| formula | space group | case | method | remark | result | measured |
|---|---|---|---|---|---|---|
| NaIn2GaI4 | P2/m | neutral I-on-Na antisite, 32-atom cell | WC | doubtful | calculated maximum bandgap in the neighbourhood of the Fermi energy 0.882 eV | - |
| α-technetium trichloride | - | tellurium substituting for chlorine (Te(Cl)) (site 2 of 3), 1 in 18 | DD-PBE0 | doubtful: the cells may be in different spin or electronic states, so their differences needn't come from the stated change | calculated maximum bandgap in the neighbourhood of the Fermi energy 1.604 eV; calculated occupied-unoccupied gap 1.604 eV | - |
| stannous oxalate | #15 | phosphorus substituting for carbon (P(C)), 1 in 12 | HSE06 | doubtful | calculated maximum bandgap in the neighbourhood of the Fermi energy 1.586 eV | - |
| K5F4Cl | R-3m | - | HSE06 | - | calculated maximum bandgap in the neighbourhood of the Fermi energy 6.022 eV; calculated occupied-unoccupied gap 6.022 eV | - |
| Ruddlesden-Popper K3Ni2F7 | - | - | DD-r2SCANH | not the ground state | calculated maximum bandgap in the neighbourhood of the Fermi energy 9.616 eV; calculated occupied-unoccupied gap 9.616 eV; maximum site-projected spin moment 1.862 Bohr magnetons | - |
| Cd7Se6Te | R3m | Cu substituting for Cd (site 5 of 7), 1 in 21 | HISS | doubtful: the run may have ended in a false, metastable or unconverged electronic or spin state | calculated maximum bandgap in the neighbourhood of the Fermi energy 1.200 eV; calculated occupied-unoccupied gap 0.000 eV; net μ_spin per cell 0.000 Bohr magnetons; maximum site-projected spin moment 0.100 Bohr magnetons | - |
| potassium cadmium trichloride | #74 | sulfur substituting for chlorine (S(Cl)) (4-fold site), 1 in 18 | LDA | doubtful | calculated maximum bandgap in the neighbourhood of the Fermi energy 1.259 eV | - |
| GaAl7N7As | #6 | indium substituting for aluminum (In(Al)) (site 1 of 7), 1 in 14 | r2SCANh | doubtful | calculated maximum bandgap in the neighbourhood of the Fermi energy 0.340 eV; calculated occupied-unoccupied gap 0.340 eV | - |
| hexagonal sodium phosphide | #194 | neutral sodium vacancy (V(Na)) (9-fold site), 24-atom cell | PBE0 | doubtful: a hybrid seldom loses a moment, so this one has probably kept a false state from its start | calculated maximum bandgap in the neighbourhood of the Fermi energy 1.242 eV; calculated occupied-unoccupied gap 0.000 eV; net μ_spin per cell 0.000 Bohr magnetons; maximum site-projected spin moment 0.001 Bohr magnetons | - |
| rutile GeO2 | P42/mnm | Li substituting for Ge, 1 in 8 | DD-RSH-CAM | - | calculated maximum bandgap in the neighbourhood of the Fermi energy 1.783 eV; calculated occupied-unoccupied gap 0.000 eV; net μ_spin per cell 3 Bohr magnetons; maximum site-projected spin moment 0.628 Bohr magnetons | undoped GeO2 (rutile, P42/mnm): band gap = 4.68 eV (10 K, optical absorption) |
| RbTlS | #156 | tellurium substituting for sulfur (Te(S)), 1 in 9 | MS-B86bl | - | calculated maximum bandgap in the neighbourhood of the Fermi energy 1.816 eV; calculated occupied-unoccupied gap 1.816 eV | - |
| TiSn2PtSe8 | #156 | neutral interstitial oxygen atom (O(i)), 36-atom cell | HSE06 | - | calculated maximum bandgap in the neighbourhood of the Fermi energy 0.385 eV; calculated occupied-unoccupied gap 0.385 eV | - |
| In3GaAl2As6 | #8 | neutral aluminum antisite on the arsenic site (Al(As)) (next to 1 Al and 3 In), 36-atom cell | HISS | doubtful: the moment doesn't fit the electron count, so bands are partly filled on this k-mesh | calculated maximum bandgap in the neighbourhood of the Fermi energy 0.534 eV; calculated occupied-unoccupied gap 0.000 eV; net μ_spin per cell 0.500 Bohr magnetons; maximum site-projected spin moment 0.105 Bohr magnetons | - |
| triclinic niobium trisulfide | - | - | HSE12 | - | calculated maximum bandgap in the neighbourhood of the Fermi energy 1.384 eV; calculated occupied-unoccupied gap 1.384 eV | band gap = 1.0 eV (photoconduction edge) |
| Na2In2SiS6 | #9 | - | PBEsol | - | calculated maximum bandgap in the neighbourhood of the Fermi energy 2.325 eV; calculated occupied-unoccupied gap 2.325 eV | band gap = 3.27 eV (monoclinic) |
| TiVO3 | #148 | - | LC-ωPBE | - | calculated maximum bandgap in the neighbourhood of the Fermi energy 7.530 eV; calculated occupied-unoccupied gap 7.530 eV; maximum site-projected spin moment 2.364 Bohr magnetons | - |